Calculated properties

BeAlReO6 (P1) / r²SCAN+rVV10 / density 4.89 g/cm³ / cohesive energy 5.99 eV/atom
Fe2VO5 (C2/c), element: Fe / r²SCAN / range of the isomer shifts of ⁵⁷Fe's sites 0.26 mm/s / quadrupole splitting of ⁵⁷Fe 2.62 mm/s
KYO2 (R-3m) / G0W0@r²SCAN, before the exciton / computed band gap by G0W0, before the exciton 6.55 eV
germanium telluride (Pnma) / r²SCAN+D4 / exfoliation energy 21.3 meV/Å²
K2Fe4O7 (P-31m) / r²SCAN+U fit to orders, Monte Carlo / Néel temperature by the fit to orders 738 K
LiMnPdSn (F-43m) / r²SCAN / net magnetic moment 1.05 μB per atom
WBr2F (C2/m) / r²SCAN+rVV10 / largest atomic moment 0.86 μB / magnetisation 0.00 T / lead of parallel spins over the best other order -138 meV per magnetic atom
beta-K2SO4-type cesium tetrachlorozincate / r²SCAN / formation energy -1.99 eV per atom [expt.: formation enthalpy = -1340.5 kJ/mol (298.2 K, solution calorimetry)]
K2Ba2Pt (P3m1) / r²SCAN+rVV10 / share of sunlight that a flat surface absorbs 47 %
Sb2SiO5 (Cmc2_1) / r²SCAN / density 5.35 g/cm³ / energy above competing phases 59 meV/atom / cohesive energy 4.95 eV/atom
bromine monochloride (Aem2) / r²SCAN+rVV10 / computed band gap 2.04 eV
Pt3B (C2/m) / r²SCAN / density 17.91 g/cm³ / energy above competing phases 40 meV/atom / cohesive energy 6.01 eV/atom / states at Fermi level 0.35 per eV per atom
Ag2ZrCl6 (P-31m) / HSE / computed band gap 3.54 eV
Ta3TiC4 (Pm-3m) / GGA-PBE / formation energy -0.76 eV per atom
Sr2NiRhO6 (Fm-3m) / r²SCAN / largest atomic moment 1.69 μB / magnetisation 0.00 T / lead of parallel spins over the best other order -2 meV per magnetic atom
MgGeN2 (R3m), +0.75% biaxial strain in the (0001) plane / GGA-PBEsol / bulk modulus 132 GPa
Sr2SnTiO6 (Fm-3m), at 5 GPa / GLLB-SC / hole mass (harmonic mean over directions) 1.399 m_e
D022 HfAl3 (I4/mmm) / r²SCAN / formation energy -0.42 eV per atom
TlBiMo2O8 (Ima2) / r²SCAN / formation energy -1.86 eV per atom
boron nitride (Fmm2) / LDA / volume 8.8 Å³ per atom [expt.: BN (F-43m): volume = 5.91 Å³/atom (diffraction)]
BaNiP2 (Cmcm) / r²SCAN / net magnetic moment 0.00 μB per atom
CrWI6 (R3) / r²SCAN+rVV10 / formation energy -0.35 eV per atom
KCu3Co4O12 (Im-3) / r²SCAN / largest atomic moment 0.30 μB / magnetisation 0.13 T / size of the spin polarisation at Fermi level 100 % / lead of parallel spins over the best other order 36 meV per magnetic atom
NaCu3HfS4 (P-43m) / r²SCAN / volume 20.9 Å³ per atom
(0001)-oriented corundum-type rhodium(III) oxide surface, d_slab = 9.4 Å / GGA-PBE / surface energy 1.15 J/m²
Ta3NbRu4 (Pmmm) / r²SCAN / volume 15.9 Å³ per atom
AgMo (P4/nmm) / MS2 / formation energy 0.43 eV per atom
TiGe2N4 (R-3) / HSE / computed band gap 3.31 eV
CsCl-type MgAg, at 2.5 GPa / r²SCAN / computed band gap 0.00 eV [expt.: MgAg (Pm-3m) at ambient pressure: band gap = 0 eV (metallic, no gap)]
La2SeI4 (C2/m) / r²SCAN+rVV10 / net magnetic moment 0.00 μB per atom
YMgGe (P6_3/mmc) / PET-OMat-S (machine-learned potential) (remark: without LO-TO splitting) / highest zone-center phonon frequency 304 cm⁻¹
ZrSnSe3 (Pnma) / r²SCAN+rVV10 / density 5.47 g/cm³ / energy above competing phases -2 meV/atom / cohesive energy 4.65 eV/atom